Calculations on Sc4GaN5 in Immm with PET-OMAD-S (machine-learned potential) yield a lowest Γ-point phonon frequency excluding acoustic modes (imaginary reported as negative) of 100.9 1/cm, a mean coefficient of linear thermal expansion at T = 300 K of 10.58 ppm/K, a Grüneisen parameter at 300 K of 2.145, an isobaric heat capacity at 300 K of 195.5 J/(mol K) and a S(298.15 K) of 171.1 J/(mol K).

With PBEsol, we obtain for PtCu in #59 a lowest Γ-point phonon frequency excluding acoustic modes (imaginary reported as negative) of 95.94 1/cm, a mean coefficient of linear thermal expansion at T = 300 K of 10.25 ppm/K, a Grüneisen parameter at 300 K of 2.266, an isobaric heat capacity at 300 K of 49.80 J/(mol K) and a S(298.15 K) of 73.22 J/(mol K).

With PET-OMAD-S (machine-learned potential), we obtain for Ti2NbAl5 in Pmmm a lowest Γ-point phonon frequency excluding acoustic modes (imaginary reported as negative) of 157.8 1/cm, a mean coefficient of linear thermal expansion at T = 300 K of 10.10 ppm/K, a Grüneisen parameter at 300 K of 1.466, an isobaric heat capacity at 300 K of 179.84 J/(mol K) and a S(298.15 K) of 191.36 J/(mol K).

With PET-OMAD-S (machine-learned potential), we obtain for half-Heusler TiCoAs a lowest Γ-point phonon frequency excluding acoustic modes (imaginary reported as negative) of 244.3 1/cm, a mean coefficient of linear thermal expansion at T = 300 K of 9.622 ppm/K, a Grüneisen parameter at 300 K of 1.674, an isobaric heat capacity at 300 K of 68.52 J/(mol K) and a S(298.15 K) of 76.11 J/(mol K).

Calculations on Rh2CuGa in #225 with r2SCAN yield a lowest Γ-point phonon frequency excluding acoustic modes (imaginary reported as negative) of 176.0 1/cm, a mean coefficient of linear thermal expansion at T = 300 K of 10.12 ppm/K, a Grüneisen parameter at 300 K of 2.142, an isobaric heat capacity at 300 K of 97.88 J/(mol K) and a S(298.15 K) of 129.80 J/(mol K).

Calculations on NbB2 in #166 with r2SCAN yield a lowest Γ-point phonon frequency excluding acoustic modes (imaginary reported as negative) of 331.2 1/cm, a mean coefficient of linear thermal expansion at T = 300 K of 4.738 ppm/K, an α_⊥c(300 K) of 4.912 ppm/K, an α_c at 300 K of 4.390 ppm/K, a Grüneisen parameter at 300 K of 1.184 and an isobaric heat capacity at 300 K of 54.09 J/(mol K). When NbB2 (P6/mmm) is measured, the linear thermal expansion coefficient is 8 10⁻⁶/K, the linear thermal expansion coefficient is 5.51 10⁻⁶/K (polycrystal, in the basal plane, 298 to 1023 K, high-temperature X-ray diffraction), the linear thermal expansion coefficient is 8.5 10⁻⁶/K (powder, along c, 300 K, high-temperature X-ray diffraction) and the heat capacity is 49.41 J/(mol K) (298.16 K, drop calorimetry).

With PBEsol, we obtain for Mg2AgGaTe4 in #121 a lowest Γ-point phonon frequency excluding acoustic modes (imaginary reported as negative) of 36.19 1/cm, a mean coefficient of linear thermal expansion at T = 300 K of 4.749 ppm/K, a Grüneisen parameter at 300 K of 0.476, an isobaric heat capacity at 300 K of 190.72 J/(mol K) and a S(298.15 K) of 335.68 J/(mol K).

With PBEsol, we obtain for AlB2-type MgB2 a lowest Γ-point phonon frequency excluding acoustic modes (imaginary reported as negative) of 341.3 1/cm, a mean coefficient of linear thermal expansion at T = 300 K of 8.391 ppm/K, an α_⊥c(300 K) of 5.741 ppm/K, an α_c at 300 K of 13.69 ppm/K, a Grüneisen parameter at 300 K of 1.301 and an isobaric heat capacity at 300 K of 49.50 J/(mol K). Experiment gives it a linear thermal expansion coefficient of 8.3 10⁻⁶/K (298 K, approximate value), a linear thermal expansion coefficient of 5.4 10⁻⁶/K (in the basal plane, 250 K, neutron powder diffraction), a linear thermal expansion coefficient of 11.4 10⁻⁶/K (AlB2 type, along c, 298 K) and a heat capacity of 47.8 J/(mol K) (298 K).

Calculations on Hf3GeO8 in #215 with PET-OMAD-S (machine-learned potential) yield a lowest Γ-point phonon frequency excluding acoustic modes (imaginary reported as negative) of 110.6 1/cm, a mean coefficient of linear thermal expansion at T = 300 K of 6.468 ppm/K, a Grüneisen parameter at 300 K of 1.584, an isobaric heat capacity at 300 K of 225.0 J/(mol K) and a S(298.15 K) of 219.0 J/(mol K).

With PET-OMAD-S (machine-learned potential), we obtain for NbIrAl2 in P4/mmm a lowest Γ-point phonon frequency excluding acoustic modes (imaginary reported as negative) of 127.7 1/cm, a mean coefficient of linear thermal expansion at T = 300 K of 8.507 ppm/K, a Grüneisen parameter at 300 K of 1.813, an isobaric heat capacity at 300 K of 90.72 J/(mol K) and a S(298.15 K) of 108.40 J/(mol K).

With r2SCAN, we obtain for fluorite-type BaF2 (initialized in the C2/m phase) a lowest Γ-point phonon frequency excluding acoustic modes (imaginary reported as negative) of 187.1 1/cm, a mean coefficient of linear thermal expansion at T = 300 K of 16.84 ppm/K, a Grüneisen parameter at 300 K of 1.607, an isobaric heat capacity at 300 K of 71.31 J/(mol K) and a S(298.15 K) of 94.77 J/(mol K). Experiment gives it a Grüneisen parameter of 1.8 (298 K), a heat capacity of 71.21 J/(mol K) (fluorite, 298 K) and a standard entropy of 96.4 J/(mol K) (298 K).

With r2SCAN, we obtain for chalcopyrite BeSnP2 a lowest Γ-point phonon frequency excluding acoustic modes (imaginary reported as negative) of 106.4 1/cm, a mean coefficient of linear thermal expansion at T = 300 K of 4.941 ppm/K, a Grüneisen parameter at 300 K of 0.688, an isobaric heat capacity at 300 K of 81.80 J/(mol K) and a S(298.15 K) of 89.80 J/(mol K).